First-principles data

monoclinic CuGa2Si2 (P2/c) by r²SCAN → magnetic moment per atom 0.00 μB/atom
trigonal LiTlPuCl6 (P-31c) by r²SCAN+U → magnetic moment per atom 0.44 μB/atom
orthorhombic Rb2NiCo2S4 (Fmmm) by r²SCAN → magnetic moment per atom 0.00 μB/atom
monoclinic CoV2O6 by r²SCAN+rVV10 → magnetic moment per atom 0.00 μB/atom; vs measured: saturation moment per atom 0.5 μB (powder, in a saturating field, 2 K, SQUID-VSM)
orthorhombic Pd2O3 (Cmmm) by r²SCAN → magnetic moment per atom 0.03 μB/atom
orthorhombic CoPd5 (Cmmm), moments aligned in the same direction by PBEsol → magnetic moment per atom 0.64 μB/atom
MnAl2Te4 (I-42m), +1.12% shear strain between [001] and [110] by HISS → magnetic moment per atom 0.00 μB/atom
Cs2PbFeBr6 (Immm) by r²SCAN+U+rVV10 → magnetic moment per atom 0.00 μB/atom
monoclinic NiPd8Ga2 (C2/m) by r²SCAN → magnetic moment per atom 0.11 μB/atom
orthorhombic BaCaFeSe3 (Cmcm) by r²SCAN+rVV10 → magnetic moment per atom 0.00 μB/atom
orthorhombic La2FeGe3 (Fmmm) by r²SCAN → magnetic moment per atom 0.00 μB/atom
monoclinic NiCuAu4 (C2/m) by r²SCAN → magnetic moment per atom 0.10 μB/atom